Calculations on Fr2NbSCl5 in I4mm with r²SCAN+rVV10 yield a mean Bader basin volume (Fr) of 39.3 Å³, a mean Bader basin volume (Nb) of 11.3 Å³, a mean Bader basin volume (S) of 32.3 Å³ and a mean Bader basin volume (Cl) of 31.1 Å³.
With r²SCAN+rVV10, we obtain for C15H9NO6 in P21/m a formation energy of -0.17 eV per atom.
With r2SCAN, we obtain for La2Pt4Al3Sn in P-4m2 a resistivity times mean free path along worst axis of 34.2 ×10⁻¹⁶ Ω m².
With r²SCAN with HSE06 band edges, we obtain for a titanium monovacancy in Ti3W(PO4)6 in R3 (site 3a at 0 0 0.22) (remark: further charges may be stable) a relaxation energy (hole capture at charge -2) of 0.58 eV, a mean phonon energy (hole capture at charge -2) of 89 meV and a lower bound on the Huang Rhys factor (hole capture at charge -2) of 6.6.
Calculations on Ca4HfAs4 in Cm with r2SCAN yield a density of 4.55 g/cm³, an energy above competing phases of 46 meV/atom, a cohesive energy of 4.23 eV/atom and a states at Fermi level of 0.08 per eV per atom.
Calculations on SrW2O6 in C2/m with HSE06 yield a calculated band gap of 2.57 eV.
Calculations on Mg4Cl3FAt4 in I-42m with r²SCAN+D3(BJ) yield a hole mass (harmonic mean over directions) of 1.066 m_e.
With r2SCAN, we obtain for LaYNb in P4/nmm an interband ε2 (3 eV) of 13 and an interband ε2 (5 eV) of 5.2.
With r2SCAN, we obtain for Ca2Ta2O7 in Cmc21 an electron Frohlich coupling of 3.08, an electron polaron binding of 209 meV, an electron polaron mass of 1.6 m_e and a mean longitudinal polar phonon of 66 meV.
With r2SCAN, we obtain for HfAuZn4 in P6/mmm (-2.4% uniaxial strain along [0001], other dimensions held) a density of states within about 0.2 eV of the Fermi level of 0.325 states/eV per atom and a uniaxial stress, positive in tension of -5.509 GPa.
With r2SCAN, we obtain for MgRhPd6 in P4/mmm a reflectance (450 nm) of 64 %, a reflectance (550 nm) of 67 %, a reflectance (633 nm) of 70 % and a reflectance (650 nm) of 70 %.
Calculations on MnGeF6 in R-3 with r²SCAN+U yield an electrons per atom (filled shells, F 2p) of 5.6 and a band centre from the valence band top (filled shells, F 2p) of -4.18 eV.
Calculations on Ce2H2ICl3 in P3m1 with r²SCAN+rVV10 yield a shear modulus of 16.5 GPa, a Young's modulus of 41.0 GPa, a Poisson ratio of 0.24, a density of 4.53 g/cm³, a hydrostatic bulk modulus of 21.3 GPa and a universal anisotropy index of 3.8.
With r2SCAN, we obtain for Cr3SiTe3 in R-3m a magnetisation with spins free to turn of 0.00 T and a lead of the lowest order, collinear or not, over parallel spins of 77 meV per magnetic atom.
Calculations on the Ag(001)/orthorhombic perovskite-structured LaScO3(100) interface with r²SCAN+rVV10 (remark: this method failed a lab check: a work of adhesion's change between two substrates) yield a work of separation of 0.990 J/m², a work of adhesion (at most twice the metal's surface energy) of 0.988 J/m² and a contact angle of 104 degrees.
Calculations on NbCo4Zn in F-43m with r²SCAN+SOC yield a spin magnetisation of 0.85 T.
Calculations on K2Cd3Br8 in C2/m with HSE06 yield a calculated band gap of 4.17 eV.
With r²SCAN+rVV10, we obtain for Ni2AsSe3 in P-3m1 a volume of 17.4 Å³ per atom.
With rVV10, we obtain for SnSe2 in R-3m (+3% uniaxial strain along [11-20]) (remark: doubtful: the gap is so narrow that the bands may be crossed or inverted) a calculated smallest direct gap of 0.417 eV. Experiment gives unstrained SnSe2 (P-3m1) a smallest direct gap of 1.62 eV (optical measurement).
Calculations on Zr3AuN in Pm-3m with PBEsol yield a Poisson's ratio (Hill average) of 0.304, a longitudinal speed of sound in a polycrystal of 5.440 km/s, a transverse speed of sound in a polycrystal of 2.886 km/s and an elastic Debye temperature of 372.3 K.
With PET-OMat-S (machine-learned potential), we obtain for ScHfZnGa in P4mm a lowest optical phonon at the zone centre (negative if imaginary) of 115.3 cm⁻¹.
Calculations on RbK3(SeS)(CO3) in P3m1 with HSE06 yield a calculated band gap of 3.02 eV.
Calculations on CrH2P3O10 in P21/c with r²SCAN+U yield a gap slope with pressure of 48.3 meV/GPa, a calculated gap slope with log volume of -1.69 eV, a calculated least direct gap slope with log volume of -1.67 eV, a log moment slope with log volume of 0.01 and a hydrostatic bulk modulus of 35.0 GPa.
Calculations on PtSn2 on 3C-SiC(110) with r²SCAN with HSE06 band edges (remark: this method failed its lab check) yield an electron barrier of 0.63 eV and a hole barrier of 1.59 eV.
With r2SCAN, we obtain for the (021) surface of TlBaCu4Se4 in Cmmm a work function of 4.64 eV.
Calculations on KNaCuSi4O10 in P-1 with r2SCAN yield a bulk modulus of 49 GPa.
Calculations on AlSiS in R-3m with rev-vdW-DF2 yield a lattice constant a of 3.714 Å, a lattice constant c of 32.55 Å, a density of 2.232 g/cm³ and a mean distance to the nearest neighbour of 2.342 Å.
With r2SCAN, we obtain for BaAu2Ga in Pmmn a states at the Fermi level per eV per atom of its element (Ba 5d) of 0.43, a states at the Fermi level per eV per atom of its element (Au 5d) of 0.088, a states at the Fermi level per eV per atom of its element (Ga 4s) of 0.076 and a states at the Fermi level per eV per atom of its element (Ga 4p) of 0.73.
With r2SCAN, we obtain for the Nb_O + O_Nb antisite pair in zeta-Nb2O5 (charge: 0) (remark: ends as another defect, in which an exchanged atom lies far from the site that it was given) an energy to exchange two nearby atoms of 10.72 eV.
With r²SCAN+rVV10 shifted to the HSE06 gap, we obtain for C10H9N3 in P-1 a refractive index at long wavelengths of 1.84, an electronic permittivity of 3.40, a refractive index at 589 nm of 1.93, a birefringence at long wavelengths of 0.640, a birefringence at 589 nm of 0.775 and a Abbe number of 11.
With r²SCAN+D3(BJ), we obtain for Ca3As2P in P-62m (+1.5% uniaxial strain along [0001], other dimensions held) (remark: doubtful: the gap is so narrow that the bands may be crossed or inverted) a calculated band gap of 0.10 eV.
Calculations on CaMnSiS4 in I222 with HSE06 yield a calculated least direct gap of 3.65 eV.